First-principles data

## Ge1 Hf2 O6 [C2/c, No. 15]
DFT (r2SCAN) results
formation energy per atom: -3.12 eV atom⁻¹

## ZrOF$_2$·6H$_2$O [P2/m, No. 10]
r2SCAN+rVV10 results
calculated density: 2.11 g/cm3
cohesive energy: 4.10 eV atom⁻¹

## AgAlSiO4 [R-3m]
hybrid DFT (HSE06) results
calculated smallest valence-to-conduction band separation at the same k-point: 4.05 eV

## CdGa$_2$S$_4$ (cadmium thiogallate) [C2, No. 5]
DFT (r2SCAN) results
harmonic mean of the directional hole effective masses: 0.535 m_0
expt.: CdGa2S4 (I-4): hole mass 0.59 m_e (single crystal, 10 K, analysis of measured exciton spectra)

## LaCu4PO [P-3m1]
r2SCAN+rVV10 results
magnetization M: 0.00 μB/atom

## intermetallic HfPd$_2$Zn [I4/mmm, No. 139], (112) surface
DFT (r2SCAN) results
E$_{ad}$ (intact CH$_4$, r2SCAN): -0.25 eV

## fluorite-type lanthanum dihydride [Fm$\bar{3}$m, No. 225], -1.5% biaxial strain parallel to (001), zero out-of-plane strain
WC results
near-Fermi-level density of states (DOS, window half-width ≈ 0.2 eV): 0.310 states/eV per atom
Fermi velocity averaged over the Fermi surface: 5.175 10⁵ m/s

## rock-salt LaS [Fm-3m]
PET-OMAD-S (machine-learned potential) results
G$_{VRH}$: 29.36 GPa
Hill-averaged Young's modulus: 80.35 GPa
single-crystal elastic constant C11: 200.1 GPa
single-crystal elastic constant C12: 52.34 GPa
single-crystal elastic constant C44: 14.03 GPa
Voigt-Reuss-Hill Poisson ratio ν$_{VRH}$: 0.368

## Ruddlesden-Popper Ba$_2$ZrS$_4$
r2SCAN+rVV10 results
frequency of the lowest-lying optical mode: 58 cm^-1
highest phonon frequency at Γ with the non-analytical term correction: 439 cm^-1

## Cl3 Rb4 Sb1 Zn1 [P6$_3$/mmc, No. 194]
hybrid DFT (HSE06) results
calculated E$_{gap}$: 1.27 eV

## BaBe2Se3 [Cmcm]
hybrid DFT (HSE06) results
calculated E$_{gap}$: 3.32 eV

## B1 Ca3 N3 [P4/mmm, No. 123]
DD-RSH-CAM results
calculated E$_{gap}$: 1.76 eV